First-principles data

[DFT-r2SCAN] MnPtGa in P-6m2: volume = 15.3 Å³ per atom; vs observed: MnPtGa (P63/mmc): volume 15.08 Å³/atom (diffraction)
[r²SCAN+rVV10 shifted to the HSE06 gap] lithium iodide (LiI) in Fm-3m, No. 225: refractive index at long wavelengths = 2.03, electronic permittivity = 4.11, refractive index at 589 nm = 2.09, Abbe number = 25, onset of direct absorption at 1 per μm = 5.41 eV, computed onset above band gap = 0.10 eV; vs observed: refractive index 1.96 (at 470 nm, Eu-activated), electronic permittivity 3.8 (tabulated)
[r²SCAN+rVV10] C12H24B2F8GdNa5O21 in R32, No. 155: quadrupole coupling size (B) = 0.184 MHz, highest NQR line (B) = 0.092 MHz
[DFT (LDA)] NiS2 in P-3m1, on the lattice of NiSe2: lowest optical phonon at the zone centre (negative if imaginary) = 197.6 cm⁻¹
[DFT-r2SCAN] K3Pb5ThF17 in P1, No. 1: formation energy = -3.04 eV per atom
[r²SCAN+rVV10 with HSE06 band edges] Cu2O(111) covered by Pt2B(0001) (remark: this method failed a lab check: a barrier's change between two metals on one substrate): electron barrier = 0.969 eV, hole barrier = 0.983 eV
[DFT-r2SCAN] RbSr2AtO6 in R-3, No. 148: distance to the next valence band = 0.03 eV
[MACE-MPA-0 (machine-learned potential)] Mg4SnTe5 in I4/mmm (remark: without LO-TO splitting): highest zone-center phonon = 181 cm⁻¹
[r²SCAN+U] CuMnSbO6(100) surface in P42nm, No. 102, outermost layer 3 O, subsurface CuMnSb, pattern: 1 of 2 that end so: outer atoms move out from slab middle (O) = 0.11 Å
[DFT-r2SCAN] Zr5Al2Sn in I4/mcm, No. 140 (remark: metallic, and in good metals electrons carry most of the heat): bulk over shear modulus = 1.82, longitudinal sound speed = 5.46 km/s, transverse sound speed = 3.07 km/s, mean sound speed = 3.42 km/s, Debye temperature = 366 K, minimum lattice thermal conductivity = 0.84 W/(m K)
[r²SCAN+rVV10] AgPd2Te4 in P2/m, No. 10: colour CIELAB (L*) = 83, colour CIELAB (a*) = 1, colour CIELAB (b*) = 5, colour CIELAB (C*) = 5
[HSE06 + spin-orbit coupling] NaHSO4 in P21/c, electrons: Seebeck coefficient at 300 K (doping 1e+18 per cm³) = -415 μV/K, Seebeck coefficient at 300 K (doping 1e+19 per cm³) = -224 μV/K, Seebeck coefficient at 300 K (doping 1e+20 per cm³) = -73 μV/K